Calculated properties

compound & space group & case & theory & remark & result & experiment \\
\hline
Cs1 F4 Mn1 & P4/n & neutral $\mathrm{V_{Mn}}$ defect, 24 atoms per supercell & PBEsol+DMFT & - & largest long-lived d-shell local moment in the paramagnetic state 3.930 μB; maximum short-time (τ = 0) d-shell moment 3.982 μB & - \\
rocksalt aluminium phosphide & - & - & DFT (LDA) & - & volume 15.7 Å³ per atom & - \\
Cr$_{2}$(SO$_{4}$)$_{3}$ (chromium(III) sulphate) & R$\bar{3}$ & - & revPBE & - & Cr spin moment 2.42 μB & - \\
CuC$_{5}$N$_{2}$H$_{5}$I & P$\bar{1}$ & - & r²SCAN+rVV10 & - & n(H 1s) per atom summed over filled states 0.6; occupied H 1s band centre relative to the VBM -6.61 eV; n(I 5p) per atom summed over filled states 5.5; occupied I 5p band centre relative to the VBM -2.79 eV & - \\
face-centered cubic aluminium & - & - & r²SCAN+rVV10 & - & volume 15.9 Å³ per atom & volume = 16.60 Å³/atom (diffraction) \\
HfGeO$_{4}$ (hafnium germanate) & I4$_{1}$/a & - & rev-vdW-DF2 & - & elastic constant C$_{33}$ 331 GPa; elastic constant C$_{44}$ 79.6 GPa; elastic constant C$_{66}$ 102 GPa & - \\
Bi14O20(SeO4) & P1 & - & DFT (r2SCAN) & - & ΔE$_{f}$ -1.26 eV per atom & - \\
Cd2 Se1 Te1 & I$\bar{4}$2d & $\mathrm{H_{i}}$ defect, under the most favorable growth conditions for the defect & r²SCAN+rVV10 with HSE06 band edges & - & midgap formation energy 1.57 eV & - \\
CoPdCu & P4/nmm & - & DFT (r2SCAN) & - & ρλ product along the least favorable axis 11.7 ×10⁻¹⁶ Ω m²; spin polarization of the current 59 % & - \\
Tb2FeC4 & Ibam & - & DFT (r2SCAN) & - & C$_{44}$ 53.5 GPa; C$_{55}$ 73.0 GPa; C$_{66}$ 44.7 GPa & - \\
Ba2 Se5 Sn1 Te1 & Cmc2$_{1}$ & - & r²SCAN+rVV10 & - & density of states at the Fermi level with spin-orbit coupling 0.12 per eV per atom & - \\
rutile titania & - & $\mathrm{V_{Ti}}$–$\mathrm{F_{O}}$ complex & hybrid DFT (HSE06) & sensitive to the host's soft mode; F_O–v_Ti(+2) can rearrange into a lower defect; the host may rearrange around F_O–v_Ti(+2); a lower state of F_O–v_Ti(+2) may be missing; F_O–v_Ti can rearrange into a lower defect; the host may rearrange around v_Ti(0) & association energy for ($\mathrm{F_{O}}$–$\mathrm{V_{Ti}}$)$^{+2}$ formed from $\mathrm{F_{O}}^{+1}$ + $\mathrm{V_{Ti}}^{0}$ + h⁺ (> 0 is attractive) 0.48 eV & - \\
B2 Mn1 Ni1 O6 & R$\bar{3}$ & (01$\bar{1}$2) slab & r²SCAN+U & - & VBM depth below vacuum 7.94 eV & - \\
Cu2 Mg1 Sc1 & Fm$\bar{3}$m & - & DFT (LDA) & - & lowest optical-branch frequency at the BZ center (negative for an imaginary mode) 101.6 1/cm & - \\
K2 Np1 Se4 Sn1 & P2/m & 119Sn Mössbauer spectrum & r²SCAN+rVV10 & - & Sn Mössbauer isomer shift with respect to CaSnO$_{3}$ or SnO$_{2}$ 3.77 mm/s; quadrupolar splitting for Sn -0.16 mm/s; V$_{zz}$(Sn) 1.94 ×10²¹ V/m²; Sn-site field-gradient asymmetry parameter 0.03 & - \\
Br15 La10 Os2 & P$\bar{1}$ & - & r²SCAN+rVV10 & - & n(Br 4p) per atom summed over filled states 5.3; occupied Br 4p band centre relative to the VBM -5.14 eV & - \\
Rh4CoNiAl6 & C2/m & - & SOGGA11 & - & electronic DOS in a window of about ±0.4 eV centered on the Fermi energy 0.476 states/eV per atom & - \\
OsC$_{4}$O$_{4}$Cl$_{2}$ (tetracarbonyldichloroosmium(II)) & C2/c & - & r²SCAN+rVV10 & - & minimum carbon–oxygen bond distance d$_{min}$ 1.13 Å; minimum osmium–carbon bond distance d$_{min}$ 1.90 Å; minimum osmium–chlorine bond distance d$_{min}$ 2.44 Å & - \\
In2 Mg5 Sn2 & C2/m & (001) slab, 18.5 Å slab & PET-MAD-S 1.6 (machine-learned potential) & - & surface energy σ 0.66 J/m² & - \\
Rb4SnO4 & P-1 & holes & HSE06+SOC & The holes are so heavy that they may hop rather than move in bands, which the calculation assumes & maximum S²σ/τ at room temperature 4.9 ×10¹⁰ W/(m K² s) & - \\
CsRbMgCrH6 & P3m1 & - & DFT (LDA) & - & net magnetic moment μ 0.20 μ_B/atom & - \\
Ba2 Ni1 O6 U1 & Fm$\bar{3}$m & - & r²SCAN+U & - & minimum uranium–oxygen bond distance d$_{min}$ 2.08 Å; minimum nickel–oxygen bond distance d$_{min}$ 2.10 Å; minimum barium–oxygen bond distance d$_{min}$ 2.95 Å & - \\
Li2 Ni1 O2 & Immm & - & r²SCAN+U & - & hull distance 56 meV/atom; density ρ 3.76 g/cm³ & - \\
Fe2 La1 Mg1 O6 & P1 & - & r²SCAN+U & - & hole eff. mass (4° from [110]) 0.34 mₑ; hole eff. mass (6° from [1$\bar{1}$1]) 1.8 mₑ; hole eff. mass (4° from [1$\bar{1}$$\bar{1}$]) 2.2 mₑ & - \\
Bi1 Ca4 O1 Sb1 & I4mm & (101) slab, a half-occupied layer of CaO termination above Ca, from the bulk band edges & r²SCAN+rVV10 & - & surface electron affinity χ 1.70 eV & - \\
BaIn2 & Imma & - & HSE06+SOC & - & thermopower S (undoped, T = 300 K) 1 uV/K; thermopower S (undoped, T = 600 K) 2 uV/K; thermopower S (undoped, T = 900 K) 4 uV/K & - \\
S1 Se7 Y4 & P1 & - & r²SCAN shifted to the HSE06 gap & - & RI (long-wavelength limit) 3.57; high-frequency dielectric constant ε$_{∞}$ 12.7; refractive index at 589 nm 3.90; optical birefringence (λ → ∞) 1.272; optical birefringence at 589 nm 1.399; direct absorption onset at α = 1 μm⁻¹ 1.67 eV & - \\
Cu2 Ga1 In1 Te4 & I$\bar{4}$ & - & r²SCAN+SOC & The undoped crystal's own electrons and holes change the coefficient by 10 μV/K or more up to 10¹⁸ per cm³ at 600 K and up to 10¹⁹ at 900 K, and the second set's often at heavier doping and lower temperature too. Those values, of which some even have their sign reversed, hang on the gap, and on giving electrons and holes the same relaxation time. r2SCAN usually makes a gap too narrow. HSE06 gives these bands a gap of 1.00 eV & thermoelectric power of the undoped crystal parallel to the a axis at room temperature -577 uV/K; thermoelectric power of the undoped crystal parallel to the a axis at 600 K -285 uV/K; thermoelectric power of the undoped crystal parallel to the a axis at 900 K -190 uV/K; Seebeck coefficient S$_{c}$ of the undoped material at room temperature -541 uV/K; Seebeck coefficient S$_{c}$ of the undoped material at 600 K -243 uV/K; Seebeck coefficient S$_{c}$ of the undoped material at 900 K -120 uV/K & - \\
MgScO(BO3) & Pmc21 & - & DFT (r2SCAN) & - & largest ω$_{LO}$ among the polar modes 1424 1/cm & - \\
CH$_{8}$N$_{4}$O$_{4}$S & P$\bar{1}$ & P = 1 GPa & DD-r²SCANH & - & theoretical lowest direct band-gap energy E$_{dir}$ 9.481 eV & - \\
Cd1 Mg1 S2 & Pmn2$_{1}$ & uniaxially strained by +2.4% along [001] & DFT (r2SCAN) & without LO-TO splitting & ω$_{max}$(Γ) 350 1/cm & - \\
S2 Se1 Te1 Zn4 & Amm2 & - & PBEsol+D3(BJ) & - & lowest optical-branch frequency at the BZ center (negative for an imaginary mode) 38.62 1/cm & - \\